DFT results

We ran r2SCAN on TaNiB2 (Pnma) and found that its V/N is 9.5 Å^3/atom. In experiments on it, the volume is 9.58 Å³/atom (diffraction).
We ran r2SCAN on tetragonal MgAs2 (I4122) (+1.8% shear strain between [110] and [001]) and found that its frequency of the lowest Γ-point optical mode (negative values denote imaginary frequencies) is 84.80 cm^-1, its mean phonon thermal conductivity κ_ph at a temperature of 300 K is 6.958 W/mK, its basal-plane (⊥ c) lattice thermal conductivity at T = 300 K is 5.964 W/mK, its lattice thermal conductivity κ_L along c at 300 K is 8.946 W/mK and its directionally averaged lattice thermal conductivity at 300 K without isotope scattering is 7.021 W/mK.
When orthorhombic Y5Ge2Sb2 (Cmce) is calculated with r2SCAN+rVV10, the net magnetic moment μ is 0.00 μ_B/atom.
When tetragonal TlAlS2 (I-4m2) (on the lattice of KAlS2) is calculated with HSE06, the mean nearest-neighbour (NN) spacing is 2.529 angstrom and the average distance from the Tl site to its 16 nearest neighbors is 3.530 angstrom.
We ran r2SCAN on the (010) surface of AgInS2 (Pna21) (ending in AgInS2 over AgInS2, from the bulk band edges) and found that its surface electron affinity is 5.04 eV.
When trigonal Zr4NbMo12SbO48 (P31m) is calculated with r2SCAN+rVV10, the formation energy is -2.39 eV per atom.
We ran r2SCAN+U on monoclinic K3VO3 (C2/m) and found that its ρ_calc is 2.85 g cm⁻³ and its decomposition energy (negative if stable) is 107 meV atom⁻¹.
When an O(i) center in orthorhombic V2O5 (Pnma) is calculated with DD-RSH-CAM, the transition level (0/2-) above E_v is 4.78 eV and the transition level (0/2-) below E_c is 0.15 eV.
When tetragonal LaCu2Ge2 (001) (I4/mmm) (top layer La, then Ge and, on the other side, top layer Ge, then 2 Cu) is calculated with r2SCAN, the averaged surface energy E_surf is 1.48 J m-2 and the mean tensile surface stress averaged over in-plane directions is 0.0 N/m.
We ran r2SCAN+rVV10 on KCeTe4 (P4/nbm) and found that its N_V (300 K) is 8.2e+19 per cm³, its ΔE to next VB (same spin) is 0.01 eV and its energy separation between the spin-up and spin-down valence-band maxima is 0.01 eV.
We ran r2SCAN on cubic SrLaZnGa (F-43m) and found that its interband contribution to ε_2 at 0.5 eV is 59, its interband contribution to ε_2 at 0.75 eV is 53, its interband contribution to ε_2 at 1 eV is 26, its interband contribution to ε_2 at 1.25 eV is 18, its interband contribution to ε_2 at 1.5 eV is 23 and its interband contribution to ε_2 at 2 eV is 27.
When V5Se4 (C2/m) is calculated with r2SCAN, the C11 is 123 GPa, the C12 is 38.0 GPa, the C13 is 7.0 GPa, the C22 is 142 GPa, the C23 is 27.7 GPa and the C33 is 147 GPa.